Simulation summary

HSE06+BSE predicts that Ne (#225) (remark: doubtful: the result may owe much to the strain of another method's geometry) has a binding energy of the lowest direct exciton of 3.926 eV, an energy of the lowest bright exciton of 10.78 eV and a refractive index at 589 nm with excitons of 1.163. In experiments on Ne (Fm-3m), the exciton binding is 4.22 eV (by optical transmission, on a film).

HSE06+BSE predicts that LiAlSiO4 (#82) has a binding energy of the lowest direct exciton of 1.200 eV, an energy of the lowest bright exciton of 6.319 eV and a refractive index at 589 nm with excitons of 1.667. Experiment gives LiAlSiO4 (α-eucryptite) a refractive index of 1.572 (single crystal, at 589 nm, single value).

HSE06+BSE gives Li4HfS4 (lithium hafnium sulfide) (#121) a binding energy of the lowest direct exciton of 1.181 eV, an energy of the lowest bright exciton of 3.639 eV and a refractive index at 589 nm with excitons of 2.172.

G0W0+BSE gives NaBrF2 (#194) (at 12 GPa) a binding energy of the lowest direct exciton of 1.687 eV and a refractive index at 589 nm with excitons of 1.617.

HSE06+BSE gives α-quartz SiO2 (#154) (at 12 GPa) a binding energy of the lowest direct exciton of 0.912 eV, an energy of the lowest bright exciton of 7.738 eV and a refractive index at 589 nm with excitons of 1.675. In the lab, SiO2 (quartz, P3121) at ambient pressure shows a refractive index of 1.544 (at 589 nm, birefringent). In the lab, SiO2 (α-quartz, P3121) at ambient pressure shows an exciton binding energy of 0.6 eV (single crystal, approximate, absorption edge minus first exciton peak).

HSE06+BSE predicts that SnH3Br (#36) has a binding energy of the lowest direct exciton of 1.158 eV, an energy of the lowest bright exciton of 4.074 eV and a refractive index at 589 nm with excitons of 2.011.

HSE06+BSE gives double perovskite Sr2AlTaO6 (Fm-3m) (+1.5% biaxial strain in the (110) plane) a binding energy of the lowest direct exciton of 0.671 eV, a reflectance at 589 nm of 13.87 % and a refractive index at 589 nm of 2.187.

HSE06+BSE predicts that Li5BiO5 (C2/m) has a binding energy of the lowest direct exciton of 1.041 eV and an energy of the lowest bright exciton of 2.902 eV.

HSE06+BSE gives Li2ZnBr2I2 (#1) (uniaxially strained by +2% along [010]) a binding energy of the lowest direct exciton of 0.667 eV, an energy of the lowest bright exciton of 3.877 eV and a refractive index at 589 nm with excitons of 2.051.

HSE06+BSE gives K2AgNbO4 (potassium silver niobium oxide) (#82) a binding energy of the lowest direct exciton of 1.240 eV, an energy of the lowest bright exciton of 3.102 eV and a refractive index at 589 nm with excitons of 1.864.